cubic perovskite SnCaO3 (Pm-3m, no. 221) by r²SCAN -> lowest optical phonon frequency at Γ (imaginary shown as negative) -127.3 cm-1
Co2VTi (P4/mmm, no. 123) by r²SCAN -> Ti local moment -0.27 Bohr magnetons, V local moment 0.68 Bohr magnetons, Co local moment 1.45 Bohr magnetons
Ta11Rh4 (P42/mnm) by r²SCAN -> formation energy per atom -0.36 eV/atom
GaMg2PN4 (Pmn2_1, no. 31), Ga-on-Mg antisite defect, growth conditions giving the lowest defect formation energy by r2SCAN with HSE06 band edges (remark: further charges may be stable) -> formation energy in the +1 charge state with the Fermi level at the valence band maximum -1.90 eV, formation energy in the -1 charge state with the Fermi level at the valence band maximum 5.65 eV
Ga2Pt2FeMnTi2 (P-4m2, no. 115) by r²SCAN -> average net Bader charge per Ti atom 1.41 e, average net Bader charge per Mn atom 0.32 e, average net Bader charge per Fe atom -0.11 e, average net Bader charge per Pt atom -1.69 e, average net Bader charge per Ga atom 0.17 e
Pd(100) contact to monolayer MoTe2 by r2SCAN+rVV10 -> unrelaxed interfacial cleavage energy 1.74 J/m^2, interlayer spacing at the contact 2.34 Å, contact work function 5.18 eV, vacuum level shift on adding the 2D layer -0.716 eV
ZrSnB2O6 (R-3, no. 148) by r²SCAN -> hole effective mass mh* in the (001) plane 1.8 m_0, hole mass parallel to the c-axis 1.5 m_0
NiBa2F6 (Cmce, no. 64) by r2SCAN+U -> average atomic basin volume of barium from Bader analysis 23.9 Å3, average atomic basin volume of nickel from Bader analysis 11.9 Å3, average atomic basin volume of fluorine from Bader analysis 16.1 Å3
Hg2P3Cl (C2/c) by r²SCAN -> elastic stiffness constant C11 95.3 GPa, elastic stiffness constant C12 61.3 GPa, elastic stiffness constant C13 38.4 GPa, elastic stiffness constant C22 95.4 GPa, elastic stiffness constant C23 36.8 GPa, elastic stiffness constant C33 71.6 GPa
TiZn2O4 (Fd-3m, no. 227), holes in the valence band by r2SCAN with spin–orbit coupling -> Seebeck coefficient at 900 K and a carrier concentration of 1e+18 cm⁻³ 842 uV/K, Seebeck coefficient at 900 K and a carrier concentration of 1e+19 cm⁻³ 644 uV/K, Seebeck coefficient at 900 K and a carrier concentration of 1e+20 cm⁻³ 446 uV/K, Seebeck coefficient at 900 K and a carrier concentration of 1e+21 cm⁻³ 256 uV/K
Zr3DyN2 (C2/m, no. 12) by r²SCAN -> cell volume per atom 17.4 Å^3/atom
PaNiCu2O6 (C2/c, no. 15) by r2SCAN+U -> dNN(Cu–O) 1.89 Å, dNN(Ni–O) 1.90 Å, dNN(Pa–O) 2.14 Å
Tb2CuGe6 (Amm2) by r²SCAN -> number of electrons in occupied 5d states per Tb atom 2.3, occupied Tb 5d band center relative to the Fermi level -2.93 eV, number of electrons in occupied 3d states per Cu atom 9.7, occupied Cu 3d band center relative to the Fermi level -4.41 eV, number of electrons in occupied 4s states per Ge atom 1.4, occupied Ge 4s band center relative to the Fermi level -8.83 eV
Sc2EuTe4 (P2/m, no. 10) by r2SCAN+rVV10 -> number of electrons in occupied 5d states per Eu atom 1.5, number of electrons in occupied 4f states per Eu atom 6.9, occupied Eu 4f band center relative to the Fermi level -0.21 eV, number of electrons in occupied 3d states per Sc atom 1.7, occupied Sc 3d band center relative to the Fermi level -2.82 eV, number of electrons in occupied 5s states per Te atom 1.7
fluorite-type UN2 by r2SCAN with spin–orbit coupling (remark: The undoped crystal's own electrons and holes change the coefficient by 10 μV/K or more up to 10¹⁸ per cm³ at 600 K and up to 10²⁰ at 900 K, and the second set's often at heavier doping and lower temperature too. Those values hang on the gap, and on giving electrons and holes the same relaxation time. r2SCAN usually makes a gap too narrow. HSE06 gives these bands a gap of 1.35 eV) -> equilibrium electron-hole pair density of the undoped crystal at 600 K 7.1e+17 per cm³, equilibrium electron-hole pair density of the undoped crystal at 900 K 1.7e+19 per cm³
Zn3Ag4 (P6/mmm, no. 191) by r²SCAN -> average net Bader charge per Ag atom -0.09 e, average net Bader charge per Zn atom 0.13 e
Pt3Rb4S5 (R-3, no. 148), temperature: 300 by Boltzmann equation in r2SCAN -> lattice thermal conductivity (κxx + κyy + κzz)/3 at 300 K (r2SCAN, BTE) 0.47 W/mK, lattice thermal conductivity along the least conductive direction at 300 K (BTE, r2SCAN) 0.25 W/mK, κL anisotropy (max/min) at 300 K from the r²SCAN phonon BTE 2.33, mean relative phonon linewidth at 300 K (r2SCAN) 2.7 %, relative coherence contribution to the lattice thermal conductivity at 300 K (r2SCAN) 30 %
TiMgO3 (P-1, no. 2) by r²SCAN -> vibrational free energy at 50 K 76 meV atom⁻¹, vibrational free energy at 100 K 75 meV atom⁻¹, vibrational free energy at 200 K 68 meV atom⁻¹, vibrational free energy at 298 K 55 meV atom⁻¹, vibrational free energy at 600 K -20 meV atom⁻¹, vibrational free energy at 1000 K -174 meV atom⁻¹
Y2PCl2 (P-3m1, no. 164) by r2SCAN+rVV10 -> reflectivity at 450 nm 28 %, reflectivity at 550 nm 21 %, reflectivity at 633 nm 11 %, reflectivity at 650 nm 10 %
Ni3S (C2, no. 5) by r²SCAN -> dNN(Ni–S) 2.15 Å
C18H10Cl2O2S2 (P-1, no. 2), -3.6% [100] uniaxial strain by HSE06+D3(BJ) -> cell volume per atom 10.9 Å^3/atom; vs measured: unstrained C18H10Cl2O2S2 (P-1): volume 11.20 Å³/atom (130 K, diffraction)
HoS2H (001) (P2_1/m, no. 11) by r²SCAN -> surface energy per unit area 0.15 J/m^2
CeNa2GeSe4 (P2/m, no. 10) by HSE -> calculated electronic band gap 1.02 eV
SrHo2CuO5 (Pnma) by r2SCAN+U -> principal component of the electric field gradient at the strontium site 7.54 ×10²¹ V/m², EFG asymmetry parameter η at the Sr site 0.54, size of the Sr NMR quadrupolar coupling CQ 55.6 MHz, frequency of the uppermost Sr NQR line 9.05 MHz, principal component of the electric field gradient at the copper site -13.6 ×10²¹ V/m², EFG asymmetry parameter η at the Cu site 0.02
Zn2Ag15Sr2 (R-3m, no. 166) by r²SCAN -> shortest Zn–Zn distance 2.64 Å, shortest Ag–Ag distance 2.77 Å, dNN(Sr–Ag) 3.38 Å
PuBiLi2O6 (R-3, no. 148) by r²SCAN -> formation energy per atom -2.07 eV/atom
Sn2LaBa3O9 (P-3m1, no. 164) by r²SCAN -> orbital-resolved DOS at EF for Ba 5d (eV⁻¹ per Ba atom) 0.035, orbital-resolved DOS at EF for La 5d (eV⁻¹ per La atom) 0.006, orbital-resolved DOS at EF for La 4f (eV⁻¹ per La atom) 0.024, orbital-resolved DOS at EF for Sn 5s (eV⁻¹ per Sn atom) 0.001, orbital-resolved DOS at EF for Sn 5p (eV⁻¹ per Sn atom) 0.004, orbital-resolved DOS at EF for O 2p (eV⁻¹ per O atom) 0.80
Ga3Au3La (Pmmn, no. 59) by r²SCAN -> real part ε1 of the complex permittivity for 633 nm light -7.0, dielectric loss factor ε″ at 633 nm wavelength 19
C3H3KN10O2 (P-1, no. 2) by r2SCAN+rVV10 -> conduction-band effective mass 15.00 m_0
Sn12YLa3 (P4/mmm, no. 123) by r²SCAN -> number of electrons in occupied 5d states per La atom 2.4, occupied La 5d band center relative to the Fermi level -2.99 eV, number of electrons in occupied 4f states per La atom 0.2, occupied La 4f band center relative to the Fermi level -1.19 eV, number of electrons in occupied 4d states per Y atom 2.2, occupied Y 4d band center relative to the Fermi level -2.87 eV
SnO(001) with a CuGaSe2(110) overlayer by r2SCAN+rVV10 with HSE06 band edges -> VBM of the film relative to the substrate -0.31 eV, CBM of the film relative to the substrate 0.81 eV
Cs2LaBiS4 (P2/m) by r2SCAN shifted to the HSE06 gap with spin–orbit coupling -> 589 nm index of refraction with vibration direction nearly normal to (001) 2.58, refractive index at 589 nm for light polarized at 5° to a 2.80, b-axis refractive index at 589 nm 2.87